DFT results

[revTPSS] B2NAs in #115, biaxially strained by +2% in the (100) plane: average volume per atom = 9.9 Å^3/atom
[r²SCAN] GdNiBC in #129: crystallographic density Dx = 8.05 g/cc, E_compound − E_competing phases = -18 meV atom⁻¹, energy of cohesion = 6.16 eV atom⁻¹, total DOS at the Fermi energy = 0.19 per eV per atom
[optB86b-vdW] LuOCl in #166: average volume per atom = 18.3 Å^3/atom
[HSE06] SrPbO3 in #148: formation energy from the elements = -1.70 eV atom⁻¹; vs measured: SrPbO3 (Pnma): formation enthalpy -949.4 kJ/mol (powder, 298.15 K, isoperibol solution calorimetry in 6M HCl)